Computed values

La₂SnTe (#15) by r²SCAN+rVV10 -> elastic stiffness C11 91.2 GPa, elastic stiffness C12 53.7 GPa, elastic stiffness C13 13.1 GPa, elastic stiffness C22 89.9 GPa, elastic stiffness C23 14.0 GPa, elastic stiffness C33 127 GPa
NiTa (#129) by SevenNet-l3i5 (machine-learned potential) -> E_f -0.2 eV atom⁻¹
AgCrSe₂ (#160) by GW (G0W0 from r²SCAN) -> theoretical energy gap 1.4 eV; vs measured: band gap = 0.5 eV (ordered layered phase, single crystal, optical conductivity from reflectivity)
dolomite CaMg(CO₃)₂ (#148), interstitial Mg by r²SCAN with HSE06 band edges (remark: further charges may be stable) -> N_unpaired (q = +2) 0.00, N_unpaired (q = +1) 1, N_unpaired (q = 0) 0.00
Hf₂O(PO₄)₂ (#64) by DFT (r2SCAN) -> ion-clamped dielectric constant 3.17, ionic contribution to the dielectric constant 6.75, refractive index 1.78, linear birefringence 0.123, electronic zero-frequency reflectivity R(0) 0.079, electronic polarizability volume 17.0 Å³ per formula unit
Mg₁₇Al₁₁Pb (#8) by DFT (r2SCAN) -> net magnetization 0.0 μB per atom
Bi₂GeO₅ (#36), interstitial Ge, growth conditions most conducive to defect formation by r²SCAN with HSE06 band edges (remark: further charges may be stable) -> formation energy at the VBM for charge state +4 -5.61 eV, formation energy at the VBM for charge state +3 -3.24 eV, formation energy at the VBM for charge state 0 4.49 eV
RbTlInCl6 (P312) by r²SCAN+rVV10 -> average Bader volume of Rb 28.9 Å³, average Bader volume of Tl 23.8 Å³, average Bader volume of In 13.6 Å³, average Bader volume of Cl 34.5 Å³
Nb₆SnSb (#38) by DFT (r2SCAN) -> volume per atom 19 A^3/atom
SrGeV2O8 (P-3) by hybrid DFT (HSE06) -> theoretical direct band gap 4.90 eV, theoretical Eg^SOC 4.81 eV
Li8Pr7Ge10 (Cmmm) by DFT (r2SCAN) -> imaginary part of the dielectric constant due to interband transitions at 3 eV 14, imaginary part of the dielectric constant due to interband transitions at 5 eV 9.3
tetragonal Cu₂ZnGeS₄(110) covered by monoclinic SrNb₂O₆(010) by r²SCAN+rVV10 -> work of separation 0.45 J/m2, minimum interfacial distance 1.97 angstrom, interface dipole potential -0.69 eV